{"compound": "Sr3FeRuO7", "space_group": "I4mm", "method": "HSE06", "theoretical Eg^dir [eV]": 0.74}
{"compound": "TmP5O14", "space_group": "C2/c", "method": "HSE06", "remark": "4f levels left out", "theoretical Eg^dir [eV]": 7.56}
{"compound": "TeSe2", "space_group": "P-3m1", "method": "HSE06", "theoretical Eg^dir [eV]": 0.33}
{"compound": "Tl3(SO4)F", "space_group": "P-43m", "method": "HSE06", "theoretical Eg^dir [eV]": 4.27, "theoretical band gap with SOC [eV]": 3.27, "theoretical minimum vertical band gap in the presence of SOC [eV]": 4.06}
{"compound": "FrNiInF6", "space_group": "Imma", "method": "HSE06", "theoretical Eg^dir [eV]": 4.73, "theoretical band gap with SOC [eV]": 4.69}
{"compound": "Cs2Sb", "space_group": "Pnma", "method": "PBE+D3", "theoretical Eg^dir [eV]": 0.45}
{"compound": "LiCd2(SeO3)2(OH)", "space_group": "P2_1/c", "method": "r²SCAN", "theoretical Eg^dir [eV]": 4.19}
{"compound": "Li3As4O12", "space_group": "P-1", "method": "HSE06", "theoretical Eg^dir [eV]": 4.54, "theoretical band gap with SOC [eV]": 4.50}
{"compound": "MnSnO3", "space_group": "Pnma", "method": "HSE06", "theoretical Eg^dir [eV]": 2.51, "theoretical band gap with SOC [eV]": 2.48}
{"compound": "AgAsSe2", "space_group": "R-3m", "method": "HSEsol", "theoretical Eg^dir [eV]": 1.17, "expt.": "AgAsSe2 (rocksalt (B1), Fm-3m): band gap 0.9 eV"}
{"compound": "CaFe2(SeO3)4", "space_group": "P1", "method": "HSE06", "theoretical Eg^dir [eV]": 3.33}
{"compound": "LaICl2", "space_group": "P2_1/m", "method": "HSE06", "theoretical Eg^dir [eV]": 4.08, "theoretical band gap with SOC [eV]": 3.83, "theoretical minimum vertical band gap in the presence of SOC [eV]": 3.83}
{"compound": "RbCdFeBr5", "space_group": "C2/c", "method": "r²SCAN+U+rVV10", "theoretical Eg^dir [eV]": 2.79}
{"compound": "K5TbCu8F32", "space_group": "P422", "method": "HSE06", "remark": "4f levels left out", "theoretical Eg^dir [eV]": 4.07}
{"compound": "GeBO3", "space_group": "P2_1/c", "method": "HSE06", "theoretical Eg^dir [eV]": 6.10, "theoretical band gap with SOC [eV]": 6.03, "ρ [g/cm³]": 2.82, "decomposition energy (negative if stable) [meV/atom]": 65}
{"compound": "C16H14N2S3", "space_group": "P-1", "method": "HSE06", "theoretical Eg^dir [eV]": 4.29, "theoretical band gap with SOC [eV]": 4.29}
{"compound": "o-silicon diphosphide", "space_group": "Pnma", "method": "HSE06", "theoretical Eg^dir [eV]": 2.15, "ρ [g/cm³]": 2.23, "expt.": "smallest direct gap 2.26 eV (orthorhombic layered, polarisation-resolved reflectance contrast)"}
{"compound": "Sr3InP3", "space_group": "Pnma", "method": "HSE06", "theoretical Eg^dir [eV]": 1.48, "theoretical band gap with SOC [eV]": 1.47, "ρ [g/cm³]": 4.03, "decomposition energy (negative if stable) [meV/atom]": -30, "expt.": "density 4.06 g/cm³ (orthorhombic, X-ray density)"}
{"compound": "FeTiO3", "space_group": "P1", "method": "HSE06", "theoretical Eg^dir [eV]": 2.57}
{"compound": "Cd2PuO5", "space_group": "Cmcm", "method": "r²SCAN+U", "theoretical Eg^dir [eV]": 1.39}
{"compound": "Fr2KAmCl6", "space_group": "Fm-3m", "method": "HSE06", "theoretical Eg^dir [eV]": 3.19}
{"compound": "K2Li2P2O7", "space_group": "C2/c", "method": "HSE06", "theoretical Eg^dir [eV]": 7.09, "theoretical band gap with SOC [eV]": 7.09}
{"compound": "Na4Ag2AsP", "space_group": "Amm2", "method": "HSE06", "theoretical Eg^dir [eV]": 1.28, "theoretical band gap with SOC [eV]": 1.24}
{"compound": "Hg2As3Cl", "space_group": "C2/c", "method": "HSE06", "theoretical Eg^dir [eV]": 1.91, "theoretical band gap with SOC [eV]": 1.54, "theoretical minimum vertical band gap in the presence of SOC [eV]": 1.91}
{"compound": "pyrite-type manganese ditelluride", "method": "HSEsol", "theoretical Eg^dir [eV]": 0.69}
{"compound": "Ga2SnGeS6", "space_group": "Fdd2", "method": "vdW-DF-cx", "theoretical Eg^dir [eV]": 1.26}
{"compound": "Ba3La3Ti4NbO18", "space_group": "R3m", "method": "HSE06", "theoretical Eg^dir [eV]": 3.99, "theoretical band gap with SOC [eV]": 3.98}
{"compound": "TlIO4", "space_group": "I41/a", "method": "r²SCAN", "theoretical Eg^dir [eV]": 2.49, "theoretical band gap with SOC [eV]": 2.32}
{"compound": "C8H12CdN6O4S2", "space_group": "P2_1/c", "method": "HSE06", "theoretical Eg^dir [eV]": 4.02, "theoretical band gap with SOC [eV]": 4.02}
{"compound": "CaCe2PN5", "space_group": "I4/mcm", "method": "HSE06", "theoretical Eg^dir [eV]": 1.63, "theoretical band gap with SOC [eV]": 1.45}
{"compound": "Cs3Au2Br", "space_group": "Immm", "method": "HSE06", "theoretical Eg^dir [eV]": 3.23, "theoretical band gap with SOC [eV]": 3.07, "theoretical minimum vertical band gap in the presence of SOC [eV]": 3.19}
{"compound": "KGaCr2O8", "space_group": "C2/m", "method": "HSE06", "theoretical Eg^dir [eV]": 3.88, "theoretical band gap with SOC [eV]": 3.74}